At the DFT-PBEsol level, SrPbF$_{4}$ (P4/mmm) shows a direction-averaged CLTE at 300 K of 20.57 ×10⁻⁶ K⁻¹, an overall Grueneisen parameter (T = 300 K) of 2.003, a C$_{P}$(T = 300 K) of 143.94 J/(mol K) and a 298.15 K entropy of 190.44 J/(mol K).

According to DFT-PBEsol, fcc Au has a direction-averaged CLTE at 300 K of 14.54 ×10⁻⁶ K⁻¹, an overall Grueneisen parameter (T = 300 K) of 3.169, a C$_{P}$(T = 300 K) of 25.72 J/(mol K) and a 298.15 K entropy of 48.00 J/(mol K). Measurements on it find a linear thermal expansion coefficient of 14 10⁻⁶/K (fcc, 298 K), a Grüneisen parameter of 3.1 (close-packed), a heat capacity of 25.6 J/(mol K) (fcc, 293 K) and a standard entropy of 47.4 J/(mol K) (298.15 K, evaluated compilation).

At the DFT-PBEsol level, YLuPt2Sb2 (P-4m2) shows a direction-averaged CLTE at 300 K of 9.307 ×10⁻⁶ K⁻¹, an overall Grueneisen parameter (T = 300 K) of 1.808, a C$_{P}$(T = 300 K) of 146.82 J/(mol K) and a 298.15 K entropy of 235.68 J/(mol K).

According to DFT-PBEsol, Nowotny–Juza LiMgAs has a direction-averaged CLTE at 300 K of 15.31 ×10⁻⁶ K⁻¹, an overall Grueneisen parameter (T = 300 K) of 1.182, a C$_{P}$(T = 300 K) of 68.04 J/(mol K) and a 298.15 K entropy of 79.29 J/(mol K).

At the PET-OMAD-S (machine-learned potential) level, YZr$_{3}$B$_{8}$ (P6/mmm) shows a direction-averaged CLTE at 300 K of 5.554 ×10⁻⁶ K⁻¹, an overall Grueneisen parameter (T = 300 K) of 1.318, a C$_{P}$(T = 300 K) of 202.7 J/(mol K) and a 298.15 K entropy of 157.1 J/(mol K).

According to self-consistent phonons (a learned potential corrected by r2SCAN, on DFT's structure as the potential relaxed it when warm), KAgC$_{2}$ (P4/mmm) has a temperature above which the structure is dynamically stable by SCPH with a machine-learning potential corrected to r2SCAN of 0.0 K, a static frequency of the softest cell-doubling mode at 300 K (SCPH, r2SCAN-corrected potential) of 25 cm^-1, a static SCPH frequency of the lowest zone-center optical mode at 300 K using an r2SCAN-corrected MLIP of 64 cm^-1, a static ω of the lowest optical phonon at Γ (if polar, T = 300 K, SCPH, r²SCAN-corrected ML potential) of 64 cm^-1, a SCPH lowest static phonon frequency of the superlattice at 300 K with an interatomic potential corrected to the r2SCAN level of 17 cm^-1 and a vibrational entropy at 300 K from SCPH with an r2SCAN-corrected machine-learning potential of 125.2 J/(mol K).

At the PET-MAD corrected by r2SCAN, by thermodynamic integration level, Ba2SrWO6 (P21/c) shows a melting temperature T$_{m}$ of 1858 K, a heat of fusion by a potential corrected by DFT of 186 kJ/mol and a ΔV/V on melting (DFT-corrected MLIP) of 24.3 %. In the lab, Ba2SrWO6 (phase not stated) shows a melting point of 1400 °C.

At the a learned potential, quasi-harmonic to first order, at constant pressure, on a structure that the potential relaxed and DFT didn't level, BaOs$_{4}$Sb$_{12}$ (Im$\bar{3}$) shows a C$_{p}$ at 300 K (MLIP) of 413 J/(mol K).